Computed values

## WVNb (P4/nmm, no. 129)
DFT-r2SCAN results
energy above hull: 79 meV/atom
cohesive energy: 6.36 eV/atom
states at Fermi level: 1.07 per eV per atom
unenhanced Sommerfeld coefficient: 7.56 mJ/(mol K²)
density: 11.57 g/cm³
formation energy with spin-orbit coupling: 0.007 eV/atom

## AuCu4Mn (F-43m, no. 216)
DFT-r2SCAN results
energy above hull: 58 meV/atom
cohesive energy: 3.76 eV/atom
states at Fermi level: 0.39 per eV per atom
unenhanced Sommerfeld coefficient: 5.46 mJ/(mol K²)
density: 10.6 g/cm³
formation energy with spin-orbit coupling: -0.063 eV/atom

## pyrochlore V2Tm2O7
r²SCAN+U results
vibrational entropy (50 K): 23 J/(mol K)
vibrational entropy (100 K): 68 J/(mol K)
vibrational entropy (200 K): 161 J/(mol K)
vibrational entropy (298 K): 238 J/(mol K)
vibrational entropy (600 K): 405 J/(mol K)
vibrational entropy (1000 K): 539 J/(mol K)

## SnTi2S5Se (P3m1, no. 156)
PBEsol+DMFT results
electronic heat capacity coefficient γ: 0.846 mJ/(mol K²)

## Pt4Rh3Ru2 (C2/m, no. 12)
DFT-r2SCAN results
energy above hull: 11 meV/atom
cohesive energy: 5.77 eV/atom
states at Fermi level: 1.18 per eV per atom
unenhanced Sommerfeld coefficient: 25.11 mJ/(mol K²)
density: 16.58 g/cm³
formation energy with spin-orbit coupling: -0.030 eV/atom

## Sn2PtCa (Cmcm, no. 63)
DFT-r2SCAN results
energy above hull: 7 meV/atom
cohesive energy: 4.34 eV/atom
states at Fermi level: 0.29 per eV per atom
unenhanced Sommerfeld coefficient: 2.72 mJ/(mol K²)
density: 8.48 g/cm³
formation energy with spin-orbit coupling: -0.752 eV/atom

## Co4Al3Ge (P4/mmm)
PBEsol+DMFT results
electronic heat capacity coefficient γ: 22.320 mJ/(mol K²)

## MnHf6AsP (P-6, no. 174)
PBEsol+DMFT results
electronic heat capacity coefficient γ: 32.679 mJ/(mol K²)

## antifluorite Rh2P
DFT-r2SCAN results
volume at 300 K: 14.04 Å³/atom
density at 300 K: 9.34 g/cm³
static bulk modulus: 245 GPa
bulk modulus at 0 K: 241 GPa
bulk modulus at 300 K: 236 GPa
heat capacity at constant pressure at 300 K: 68.7 J/(mol K)
measured: volume 13.90 Å³/atom (diffraction), density 9.13 g/cm³ (cubic)

## Cu2Sb
DFT-r2SCAN results
volume change on forming from the elements: -11.1 %
heat of formation: 8.58 kJ/mol
energy above competing phases: 8.7 kJ/mol

## AlZnMg6 (P-6m2, no. 187)
DFT-r2SCAN results
energy above hull: 29 meV/atom
cohesive energy: 1.93 eV/atom
states at Fermi level: 0.35 per eV per atom
unenhanced Sommerfeld coefficient: 6.56 mJ/(mol K²)
density: 2.46 g/cm³

## CoZnSr2O2Se2 (P3m1, no. 156)
DFT-r2SCAN results
vibrational entropy (50 K): 28.0 J/(mol K)
vibrational entropy (100 K): 87.2 J/(mol K)
vibrational entropy (200 K): 184.0 J/(mol K)
vibrational entropy (298 K): 252.8 J/(mol K)
vibrational entropy (600 K): 384.0 J/(mol K)
vibrational entropy (1000 K): 484.8 J/(mol K)

## CuRh6Ni5 (Immm, no. 71)
DFT-r2SCAN results
energy above hull: 56 meV/atom
cohesive energy: 4.93 eV/atom
states at Fermi level: 1.06 per eV per atom
unenhanced Sommerfeld coefficient: 30.1 mJ/(mol K²)
density: 10.77 g/cm³

## PtRh2Ni (I4/mmm, no. 139)
DFT-r2SCAN results
energy above hull: 47 meV/atom
cohesive energy: 5.32 eV/atom
states at Fermi level: 1.30 per eV per atom
unenhanced Sommerfeld coefficient: 12.28 mJ/(mol K²)
density: 14.12 g/cm³
formation energy with spin-orbit coupling: -0.023 eV/atom

## La8Ag2Al (C2/m)
DFT-r2SCAN results
energy above hull: 40 meV/atom
cohesive energy: 3.86 eV/atom
states at Fermi level: 0.98 per eV per atom
unenhanced Sommerfeld coefficient: 25.4 mJ/(mol K²)
density: 6.36 g/cm³

## BaSe2O5 (P21/c, no. 14)
DFT-r2SCAN results
vibrational entropy (50 K): 26.4 J/(mol K)
vibrational entropy (100 K): 73.6 J/(mol K)
vibrational entropy (200 K): 151.2 J/(mol K)
vibrational entropy (298 K): 209.6 J/(mol K)
vibrational entropy (600 K): 330.4 J/(mol K)
vibrational entropy (1000 K): 428.0 J/(mol K)